Computed values

Within r2SCAN+rVV10 shifted to the HSE06 gap, AgP3Se6 [C2, #5] is found to have a static refractive index n(0) of 3.23, an electronic dielectric constant of 10.4, an index of refraction n for 589 nm light of 4.24, an optical anisotropy Δn in the long-wavelength limit of 0.571, an optical anisotropy Δn (589 nm) of 1.228 and a direct absorption onset at α = 1 μm⁻¹ of 1.93 eV.
LuBiTe3 [R3m] was studied in HSE06, where its calculated band gap equals 1.4 eV.
Sr3BiN (110) on a ZrSe3 (001) substrate was studied in r2SCAN+rVV10, where its work of separation equals 0.84 J m-2, its closest atomic contact across the interface equals 3.09 Å and its interface dipole barrier equals -3.02 eV.
Within r2SCAN+SOC, p-type conduction in AlFO3Te [P21/c, #14] is found to have a thermopower at room temperature for a doping level of 1e+18 cm⁻³ of 639 μV/K, a thermopower at room temperature for a doping level of 1e+19 cm⁻³ of 442 μV/K, a thermopower at room temperature for a doping level of 1e+20 cm⁻³ of 248 μV/K and a thermopower at room temperature for a doping level of 1e+21 cm⁻³ of 84 μV/K.
ordered Sn2Sb0.5As2.5 [I4/mmm, #139] was studied in r2SCAN, where its Fermi-level density of states equals 0.35 per eV per atom.
K3VO(CO3)(O2)2 [Cm] was studied in r2SCAN, where its rms displacement of C along the a axis at 298 K equals 0.113 Å, its r.m.s. amplitude of vibration of carbon parallel to the b axis at 298 K equals 0.119 Å, its u_rms,∥c(C, 298 K) equals 0.118 Å, its rms displacement of O along the a axis at 298 K equals 0.142 Å, its r.m.s. amplitude of vibration of oxygen parallel to the b axis at 298 K equals 0.145 Å and its u_rms,∥c(O, 298 K) equals 0.138 Å.
Within PET-OMat-S (machine-learned potential), NiRuSn4 [R-3m, #166] is found to have a lowest zone-center optical phonon frequency (negative if imaginary) of 69.62 cm^-1.
Within r2SCAN, In2IrNd [Cmcm, #63] is found to have an rms Fermi velocity of 0.48 ×10⁶ m/s, an ω_log of 9.2 meV, an Allen–Dynes root-mean-square phonon frequency ω_2 of 11 meV, a λ⟨ω²⟩ of 65 meV², an energy below which phonons contribute 50% of the EPC constant λ of 9.3 meV and a phonon cutoff energy of 21 meV.
As measured, CuO (C2/c) has a volume of 10.11 Å³/atom (diffraction). Within r2SCAN+U+rVV10, CuO [Pbcm, #57] is found to have a cell volume per atom of 10 A^3/atom.
O4TaV [C2/m, #12] was studied in r2SCAN+U, where its cell volume per atom equals 13 A^3/atom.
Mg2MnO4 [Cmmm, #65] (600 K) was studied in r2SCAN+U, where its wavenumber below which modes carry 50% of the heat in a polycrystal with 100 nm grains equals 188 cm^-1 and its wavenumber below which modes carry 90% of the heat in a polycrystal with 100 nm grains equals 429 cm^-1.
Within PBEsol, Al9Nb2Ti [Fmmm, #69] (external pressure of 7.5 GPa) (remark: without LO-TO splitting) is found to have a highest-frequency Γ mode without LO–TO splitting of 412 cm^-1.
Within r2SCAN, MoSi2Ti2 [P4/mbm, #127] is found to have a C11 of 341 GPa, a C12 of 153 GPa, a C13 of 108 GPa, a C33 of 253 GPa, a C44 of 139 GPa and a C66 of 127 GPa.
Mg6Si3Sn2Sr3 [P63/m, #176] was studied in HSE06, where its calculated band gap equals 0.5 eV.
Experiment gives Ag2GeS3 (Cmc21) a density of 4.828 g/cm³ (orthorhombic, calculated from lattice parameters, X-ray). Within r2SCAN+rVV10, Ag2GeS3 [Cmc21] is found to have a mass per unit volume of 4.85 g/cc, an energy above the convex hull of competing phases of 13 meV atom⁻¹ and an atomization energy per atom of 3.55 eV per atom.
Within r2SCAN with HSE06's shift, melt-quenched amorphous Si-Mg-O-N (cation ratio Si:Mg = 73:27, N/(N+O) = 0.69) (remark: a learned potential made the glass) is found to have a calculated E_g (Tauc) of 4.652 eV and a real part of the refractive index at 633 nm of 1.893.
Within r2SCAN, Ni3Ag6InSb [Cm] (-1% uniaxial strain along [010]) is found to have a DOS near E_F (about ±0.4 eV) of 0.482 states/eV per atom.
CaGe2IrSi [I4mm, #107] was studied in r2SCAN, where its absolute value of eQV_zz/h at the germanium nucleus equals 72.3 MHz, its max. NQR freq. (Ge) equals 12.0 MHz, its V_zz(Si) equals -4.80 ×10²¹ V/m² and its Si quadrupolar asymmetry parameter η_Q equals 0.00.
H4SeY2 [R-3m, #166] was studied in PBEsol, where its direction-averaged hole mass m_h (harmonic mean) equals 0.096 mₑ.
NSc4Se3 [Cmmm, #65] was studied in r2SCAN, where its plasma energy ħω_p equals 2.68 eV, its √⟨v_F²⟩ equals 3.44 ×10⁵ m/s, its product of electrical resistivity ρ and carrier mean free path λ equals 25.1 ×10⁻¹⁶ Ω m², its plasma frequency along the direction where it is lowest equals 2.06 eV, its max. plasma freq. equals 3.39 eV and its ρ × λ (best axis) equals 17.0 ×10⁻¹⁶ Ω m².
Within r2SCAN+U, FeO24P6Ti5 [P1, #1] is found to have an enthalpy of formation of -2.7 eV per atom.
Within r2SCAN with HSE06 band edges, interstitial Ba in BaV8O21 [P-1] (remark: further charges may be stable) is found to have a (+2/+1) charge transition level above the VBM of 2.22 eV, a (+2/+1) charge transition level below the CBM of 0.19 eV and a donor ionization energy (+1/0) of 0.05 eV.
Ca3IrN3 [Cmcm] was studied in r2SCAN, where its Ir–N nearest-neighbor distance equals 1.91 Å and its Ca–N nearest-neighbor distance equals 2.35 Å.
Bi2O2Sr5 [P4/mmm, #123] was studied in r2SCAN+rVV10, where its m_h* (ab plane) equals 0.23 mₑ and its m_h* (∥ c) equals 0.83 mₑ.